Simulation summary

formula & space group & case & theory & result & experiment \\
\hline
Ru2PAs & Pmc2_1 & - & GGA-PBE & lattice parameter a 3.208 Å; length of lattice vector b 6.472 Å; length of lattice vector c 5.675 Å; density ρ 8.683 g/cm3; ⟨dNN⟩ 2.326 Å; shortest nearest-neighbor distance 2.258 Å & - \\
chalcopyrite cadmium germanium diphosphide & - & Mg at the Cd position (MgCd), 1 out of 8 & r²SCAN & lattice parameter a 5.763 Å; length of lattice vector c 10.79 Å; ⟨d⟩ from the doped site to its 4 NNs 2.533 Å; per-atom volume change ΔV/V0 -0.292 % & - \\
akimotoite (magnesium metasilicate) & - & - & GGA-PBEsol & lattice parameter a 4.748 Å; length of lattice vector c 13.58 Å; density ρ 3.773 g/cm3; ⟨dNN⟩ 1.818 Å & a = 4.729, c = 13.561 Å (single crystal, single-crystal X-ray diffraction), density = 3813 kg/m³ (ilmenite) \\
hexagonal graphite (carbon) & - & - & rev-vdW-DF2 & lattice parameter a 2.468 Å; length of lattice vector c 6.599 Å; density ρ 2.291 g/cm3; ⟨dNN⟩ 1.425 Å; smallest first-neighbour distance of carbon 1.425 Å; distance from carbon to the furthest atom in its first coordination sphere 1.425 Å & a = 2.461, c = 6.709 Å (graphite, undoped, well-annealed natural graphite), density = 2.25 g/cm³ (hexagonal (graphite)) \\
ZnHgTe2 & P-4m2 & - & GGA-PBEsol & lattice parameter a 4.443 Å; length of lattice vector c 6.319 Å; density ρ 6.938 g/cm3; ⟨dNN⟩ 2.688 Å & - \\
fcc calcium metal & - & - & GGA-PBEsol & lattice parameter a 5.455 Å; density ρ 1.640 g/cm3; ⟨dNN⟩ 3.857 Å; smallest separation between any calcium atom and another atom 3.857 Å & a = 5.58 Å, density = 1550 kg/m³ (α fcc, 298 K) \\
CdMgS2 & P-4m2 & - & GGA-PBEsol & lattice parameter a 4.073 Å; length of lattice vector c 5.693 Å; density ρ 3.531 g/cm3; ⟨dNN⟩ 2.466 Å; smallest first-neighbour distance of sulfur 2.447 Å; distance from sulfur to the furthest atom in its first coordination sphere 2.524 Å & - \\
sodium hexafluoroantimonate(V) & Fm-3m & P = 5 GPa & r²SCAN & lattice parameter a 7.961 Å; density ρ 3.406 g/cm3; ⟨dNN⟩ 1.904 Å; smallest first-neighbour distance of antimony 1.876 Å; distance from antimony to the furthest atom in its first coordination sphere 1.876 Å; change in cell volume -10.90 % & NaSbF6 (Fm-3m) at ambient pressure: a = 8.203 Å \\
Ti2SrPbO6 & P4mm & - & GGA-PBE & lattice parameter a 3.929 Å; length of lattice vector c 8.181 Å & - \\
D023 ZrAl3 & I4/mmm & Zn substituting for Al (site 2 of 3), 8.33% Zn & r²SCAN & lattice parameter a 3.999 Å; length of lattice vector c 17.16 Å; ⟨d⟩ from the doped site to its 12 NNs 2.914 Å; per-atom volume change ΔV/V0 -0.281 % & - \\
NiTi3O6 & R3 & Co at the Ti position (CoTi) (site 3 of 3), 1 out of 12 & GGA-PBE & lattice parameter a 5.078 Å; length of lattice vector c 13.97 Å; ⟨d⟩ from the doped site to its 6 NNs 2.114 Å; per-atom volume change ΔV/V0 -0.322 % & - \\
cubic CsPbBr3 & Pm-3m & - & GGA-PBEsol & lattice parameter a 5.882 Å; density ρ 4.732 g/cm3; ⟨dNN⟩ 3.184 Å; smallest first-neighbour distance of cesium 4.159 Å; distance from cesium to the furthest atom in its first coordination sphere 4.159 Å & a = 5.874 Å (cubic perovskite); CsPbBr3 (orthorhombic, Pnma): density = 4.86 g/cm³ \\